## tetragonal rubidium gold fluoride RbAuF4 (I4/mcm), hole carriers
r2SCAN + SOC results
remark: The holes are so heavy that they may hop rather than move in bands, which the calculation assumes
absolute Seebeck coefficient S(T = 300 K) at doping level N = 1e+18 cm⁻³: 814 μV K⁻¹
absolute Seebeck coefficient S(T = 300 K) at doping level N = 1e+19 cm⁻³: 615 μV K⁻¹
absolute Seebeck coefficient S(T = 300 K) at doping level N = 1e+20 cm⁻³: 417 μV K⁻¹
absolute Seebeck coefficient S(T = 300 K) at doping level N = 1e+21 cm⁻³: 218 μV K⁻¹

## tetragonal cesium magnesium phosphide CsMg4P3 (P4/mmm)
HSE06 hybrid DFT results
computed band gap: 2.06 eV

## I4/mcm CoSn2(100) on Fm-3m Rb2TeCl6(111)
r2SCAN+rVV10 results
remark: this method failed a lab check: work of separation
work of separation: 0.24 J/m2

## rhombohedral La-Rh compound LaRh3 (R-3m)
r2SCAN meta-GGA results
high-energy cut-off of the phonon spectrum: 32 meV

## monoclinic strontium vanadium oxide Sr3VO4 (P2/c)
DFT (PBEsol) results
enthalpy of formation: -2.41 eV per atom

## AmOCl (P4/nmm)
DFT (PBEsol) results
average volume per atom: 17.3 Å³/atom
experimental value: volume 18.08 Å³/atom (diffraction)

## monoclinic calcium vanadium oxide Ca2V2O7 (C2/m), Cl_O, 2c site (0, 0, 0.5), most favorable growth conditions for this defect
r2SCAN with HSE06 band edges results
remark: further charges may be stable
formation energy E_f of the defect with charge +1 for a Fermi level at the top of the valence band: -1.69 eV
formation energy E_f of the defect with charge 0 for a Fermi level at the top of the valence band: 1.71 eV

## triclinic C8H6BrN3O2 (P-1), (001) plane strained biaxially by +1.2%
r2SCAN+rVV10 results
hole effective mass (harmonic mean over directions): 2.327 m0
E(ε) − E(0): 0.253 meV/atom
average in-plane normal stress (+ tensile, − compressive): 0.329 GPa

## tetragonal ordered Cs0.5Na0.5Cl (P4/nmm)
DFT (PBEsol) results
remark: doubtful: the cell is unstable against strain in DFT
second-order elastic constant C11: 1.27 GPa
second-order elastic constant C12: 42.07 GPa
second-order elastic constant C13: 6.06 GPa
second-order elastic constant C33: 28.82 GPa
second-order elastic constant C44: 3.71 GPa

## monoclinic Ca1 Fe3 O12 Si4 (C2)
HSE06 hybrid DFT results
electronic part of the relative permittivity (ε_el): 3.09
refraction index: 1.76
optical birefringence: 0.036
reflectivity below the band gap: 0.075
electronic polarizability α_e: 21.9 Å³ per formula unit

## PbCrAsO6 (P312)
r2SCAN+U shifted to the HSE06 gap results
refractive index perpendicular to the c axis at 589 nm: 2.19
n (E ∥ c, λ = 589 nm): 1.67

## monoclinic C10H7N3S2 (P2_1/m)
HSE06 hybrid DFT results
computed smallest direct band-gap energy E_g,dir: 3.28 eV
bandgap calculated with spin–orbit coupling (SOC): 3.28 eV

## MgYAlGe2 (P3m1)
r2SCAN meta-GGA results
DOS within ~0.2 eV of E_F: 0.126 states/eV per atom
free-carrier plasma energy averaged over all directions: 1.695 eV
basal-plane Drude plasma energy ħω_p: 1.853 eV
product of resistivity and electron mean free path, averaged over directions: 72.36 10⁻¹⁶ Ω m²
basal-plane ρλ: 57.02 10⁻¹⁶ Ω m²

## monoclinic lanthanum ruthenium chloride La4RuCl5 (C2/m)
r2SCAN+rVV10 results
average interband ε₂ between 800 and 2500 nm: 4.3

## tetragonal Ge1 Li2 Sr1 Te4 (I-42m)
strained cells' levels (r2SCAN, without spin-orbit coupling) results
valence-band deformation potential: 0.6 eV

## tetragonal Be1 Ge1 Mg1 O4 (I-4)
r2SCAN meta-GGA results
n-type DOS effective mass: 0.42 m0
effective density of states at the conduction band edge at 300 K: 6.9e+18 cm^-3
CB1–CB2 separation: 3.23 eV
hole effective mass: 4.7 m0
hole DOS effective mass: 18 m0
effective density of states in the valence band at 300 K: 1.9e+21 cm^-3